Simulation summary

At the r²SCAN+U level, Sr3CuFe2O9 (P-3m1) shows a magnetization M of 0.41 μ_B/atom.

At the SevenNet-l3i5 (machine-learned potential) level, CoPt3 (Pmmn) shows a mean atomic volume of 14.7 A^3/atom. As measured, CoPt3 (Pm-3m) has a volume of 14.06 Å³/atom (diffraction).

According to r²SCAN+rVV10, Ag2Cl6F (C2/c) has an average Bader charge of Ag of 0.98 e, an average Bader charge of Cl of -0.23 e and an average Bader charge of F of -0.60 e.

According to r2SCAN, the K2Na(NH2)3(100) surface (P42/m) (outermost layer half a layer of K, subsurface Na, from the bulk band edges) has a surface EA of 0.65 eV.

According to optB86b-vdW, SbTe5 (P2/m) has a magnetization M of 0.00 μ_B/atom.

According to r2SCAN, pyrochlore Gd2Mo2O7 has a ρ of 7.41 g cm⁻³, a ΔE vs. competing phases of 44 meV atom⁻¹, an energy of cohesion of 6.41 eV per atom and a DOS(EF) of 0.22 per eV per atom.

At the r2SCAN level, the In7GeIrO8(110) surface (F-43m) (outermost layer half a layer of In4O2, subsurface O) shows a specific surface energy of 0.76 J/m².

According to r2SCAN, ZrTaSn (I4/mmm) has a C_abs/V of a small sphere in water (400–700 nm) of 15 μm²/μm³ and a C_abs/V of a small sphere in water (700–1350 nm) of 5.1 μm²/μm³.